Simulation summary

Rb2HfCl4Br2 (I4/m, tetragonal)
functional: DD-RSH-CAM
theoretical lowest direct band-gap energy E_dir: 6.820 eV

HfTiV2Ge2 (I4mm)
functional: DFT-r2SCAN
Ti quadrupolar coupling constant C_Q (absolute value): 15.5 MHz
highest-frequency Ti NQR line: 3.32 MHz
principal EFG component V_zz at the V site: -1.42 ×10²¹ V/m²
asymmetry parameter of the electric field gradient at V: 0.21
V quadrupolar coupling constant C_Q (absolute value): 1.79 MHz
highest-frequency V NQR line: 0.381 MHz

Sc2PbSb (Cmcm, orthorhombic)
functional: DFT-HSE06
Debye temperature (elastic): 248.4 K

Pb4MnTi3O12 (I4mm)
functional: DFT-r2SCAN
theoretical density: 8.10 g/cc
energy above the lowest-energy combination of other phases: 33 meV/atom
crystal binding energy relative to isolated atoms: 5.45 eV per atom

Sc3Sb2Se (P-3m1, trigonal)
functional: DFT-PBEsol
lowest zone-centre optic mode frequency (negative when imaginary): 97.52 cm-1
phonon-limited in-plane resistivity ρ_ab at 300 K: 26.74 uOhm cm
phonon-induced electrical resistivity in the c direction at 300 K: 45.89 uOhm cm
electron-phonon coupling constant λ: 0.257
mean free path of electrons at 300 K: 7.872 nm

CdI2-type hafnium ditelluride
functional: r2SCAN+rVV10
theoretical density: 7.78 g/cc
energy above the lowest-energy combination of other phases: -125 meV/atom
crystal binding energy relative to isolated atoms: 4.88 eV per atom
total DOS at the Fermi energy: 0.123 per eV per atom

CdCl2-type nickel iodide (R-3m, rhombohedral)
functional: HSE06+D3
theoretical band gap: 2.27 eV
experimental value: band gap = 1.8 eV (single crystal, 100 K, photoconductivity)

cadmium indate (CdIn2O4) (P-42m, tetragonal)
functional: MACE-MPA-0 (machine-learned potential)
C44: 28.65 GPa
ν_VRH: 0.344

CuAu(101) on ZnTiO3(0001) (ilmenite structure)
functional: r2SCAN+rVV10
remark: this method failed a lab check: a work of adhesion's change between two substrates
work of separation: 1.11 J m⁻²
adhesion work (no more than twice the surface energy of the metal): 1.11 J m⁻²
wetting angle: 102 °

Rb7H5S (Cmcm, orthorhombic)
functional: r2SCAN+rVV10
average electron effective mass: 1.80 mₑ

Ba2Pt3AgIn4 (P-4m2, tetragonal)
functional: DFT-r2SCAN
imaginary part of the interband dielectric function at 3 eV: 7.3
imaginary part of the interband dielectric function at 5 eV: 5.0

RbCu3S2 (C2/m, monoclinic)
functional: DFT-r2SCAN
elastic stiffness constant C11: 107 GPa
elastic stiffness constant C12: 27.0 GPa
elastic stiffness constant C13: 28.7 GPa
elastic stiffness constant C22: 97.4 GPa
elastic stiffness constant C23: 29.0 GPa
elastic stiffness constant C33: 72.1 GPa

Cu2Cr3HfSe8 (R-3m)
functional: DFT-r2SCAN
elastic stiffness constant C11: 121 GPa
elastic stiffness constant C12: 58.9 GPa
elastic stiffness constant C13: 57.1 GPa
elastic stiffness constant C33: 115 GPa
elastic stiffness constant C44: 28.7 GPa
elastic stiffness constant C14: 2.3 GPa

lead selenide (PbSe) (Cmcm, orthorhombic)
functional: r2SCAN + SOC
remark: The undoped crystal's own electrons and holes change the coefficient by 10 μV/K or more up to 10¹⁹ per cm³ at 900 K, and the second set's often at heavier doping and lower temperature too. Those values hang on the gap, and on giving electrons and holes the same relaxation time. r2SCAN usually makes a gap too narrow. HSE06 gives these bands a gap of 0.88 eV
undoped a-axis Seebeck coefficient at 600 K: 444 uV/K
undoped a-axis Seebeck coefficient at 900 K: 324 uV/K
intrinsic Seebeck coefficient along the b axis at 600 K: -736 uV/K
intrinsic Seebeck coefficient along the b axis at 900 K: -576 uV/K
Seebeck coefficient along c at zero doping and T = 600 K: 88 uV/K
Seebeck coefficient along c at zero doping and T = 900 K: 86 uV/K

Sr6NiRu2O12 (C2/m, monoclinic), evaluated at temperature T = 600 K
functional: r2SCAN+U
lattice thermal conductivity along the a axis: 1.9 W m⁻¹ K⁻¹
κ_lat (b axis): 2.1 W m⁻¹ K⁻¹
κ_L along c: 1.9 W m⁻¹ K⁻¹

BiIn4Te3 (I4/mmm, tetragonal)
functional: r2SCAN+rVV10
resistivity–mean free path product along the worst axis: 17.5 ×10⁻¹⁶ Ω m²

La2Ni3/Ge(110) Schottky contact
functional: r2SCAN with HSE06 band edges
remark: this method failed its lab check
Φ_Bn: 0.69 eV
Φ_Bp: -0.03 eV

CsRbRuF6 (P312, trigonal)
functional: DFT-r2SCAN
E_above_hull: 67 meV/atom
crystal binding energy relative to isolated atoms: 3.99 eV per atom
theoretical density: 3.48 g/cc

H4PbAsCl3 (R3)
functional: DFT-PBEsol
formation energy from the elements: -0.46 eV per atom

Ba2Pd4GaSb3 (P-4m2, tetragonal)
functional: DFT-r2SCAN
principal EFG component V_zz at the Ba site: 1.26 ×10²¹ V/m²
asymmetry parameter of the electric field gradient at Ba: 0.30
Ba quadrupolar coupling constant C_Q (absolute value): 7.20 MHz
highest-frequency Ba NQR line: 3.65 MHz
principal EFG component V_zz at the Ga site: -2.21 ×10²¹ V/m²
asymmetry parameter of the electric field gradient at Ga: 0.00

La2Ag2O2TeSe (P4mm, tetragonal)
functional: DFT-r2SCAN
theoretical direct band gap with SOC: 1.45 eV

Au3VTe4 (P-43m, cubic)
functional: PET-OMAD-S+D3(BJ) (machine-learned potential)
lowest zone-centre optic mode frequency (negative when imaginary): 20.98 cm-1
direction-averaged lattice contribution to the thermal conductivity at 300 K: 0.664 W m⁻¹ K⁻¹
average lattice thermal conductivity of the isotopically pure crystal at 300 K: 0.665 W m⁻¹ K⁻¹

Mn5PdS8 (F-43m, cubic)
functional: DFT-r2SCAN
theoretical density: 4.15 g/cc
energy above the lowest-energy combination of other phases: 36 meV/atom
crystal binding energy relative to isolated atoms: 3.98 eV per atom
total DOS at the Fermi energy: 0.35 per eV per atom

Nd3SbTe2 (Immm)
functional: DFT-r2SCAN
theoretical density: 6.91 g/cc
energy above the lowest-energy combination of other phases: -3 meV/atom
total DOS at the Fermi energy: 0.48 per eV per atom

CdGaPSe (R3m, rhombohedral)
functional: PET-MAD-S 1.6 (machine-learned potential)
C44: 26.31 GPa
ν_VRH: 0.288
polycrystalline longitudinal sound velocity: 4.505 km/s
transverse acoustic velocity v_T in polycrystalline form: 2.458 km/s
Debye temperature (elastic): 282.9 K

Ga7Te10 (R32), (01-12) surface, ending in 2 Ga over Te, from the bulk band edges
functional: r2SCAN+rVV10
surface ionization potential (IP): 4.87 eV

K3USb2Se6 (C2/m, monoclinic)
functional: r2SCAN+rVV10
average electron effective mass: 0.73 mₑ

C12H18O4 (Cc, monoclinic)
functional: r2SCAN+rVV10
volume per atom: 8.1 Å^3/atom

Li6CuO4 (P4_2/nmc, tetragonal)
functional: DFT-r2SCAN
electron density-of-states effective mass: 8.4 mₑ
effective DOS N_c (T = 300 K): 6.1e+20 cm⁻³
separation between the lowest conduction band and the next one of the same spin: 0.00 eV
energy separation to the opposite-spin conduction band minimum: 2.74 eV
valence-band hole effective mass: 3.8 mₑ
hole DOS mass m_dh: 13 mₑ

NaYIn2I6 (R3, rhombohedral)
functional: DFT-PBEsol
formation energy from the elements: -1.16 eV per atom

Ga2Al5As7 (R3m, rhombohedral)
functional: DFT-r2SCAN
theoretical lowest direct band-gap energy E_dir: 1.664 eV

CuPtAg4 (C2/m, monoclinic)
functional: DFT-PBEsol
volume per atom: 15.5 Å^3/atom